| formula | symmetry | method | volume [Å^3/atom] | measured |
|---|---|---|---|---|
| RbAuTiTe3 | P21/m | r2SCAN+rVV10 | 29.7 | - |
| LiMoN2 | R3m | r2SCAN+rVV10 | 9.5 | - |
| CaINZn | Pnma | r2SCAN | 25.1 | - |
| BaCuS2 | Cmce | r2SCAN | 21.8 | - |
| Al5Be2Rh6 | R-3m | r2SCAN | 12.7 | - |
| KAg2SbS4 | I-42m | r2SCAN | 25.4 | volume = 25.01 Å³/atom (diffraction) |
| BGaPSb | P3m1 | MACE-MPA-0+D3(BJ) (machine-learned potential) | 19.3 | - |
| titanium disulphide | I4_1/amd | WC | 18.7 | TiS2 (C2/m): volume = 39.12 Å³/atom (diffraction) |
| antifluorite dilithium telluride | - | r2SCAN | 23.0 | volume = 22.93 Å³/atom (diffraction) |
| CmWO3N | P1 | r2SCAN+rVV10 | 13.2 | - |
| α-gallium sesquioxide | R-3c | r2SCAN | 9.6 | Ga2O3 (C2/m): volume = 10.44 Å³/atom (273 K, diffraction) |
| hexagonal nickel monoselenide | - | r2SCAN | 15.2 | volume = 15.51 Å³/atom (diffraction) |
| B4Ir4Sn | P4_2/n | r2SCAN | 12.8 | - |
| Tl3NbS4 | I-43m | r2SCAN+rVV10 | 27.8 | - |
| Sb2TeTh3 | I4/mmm | r2SCAN+rVV10 | 31.8 | - |
| GaAl2SbAs2 | I-4m2 | PET-OMAD-S (machine-learned potential) | 24.8 | - |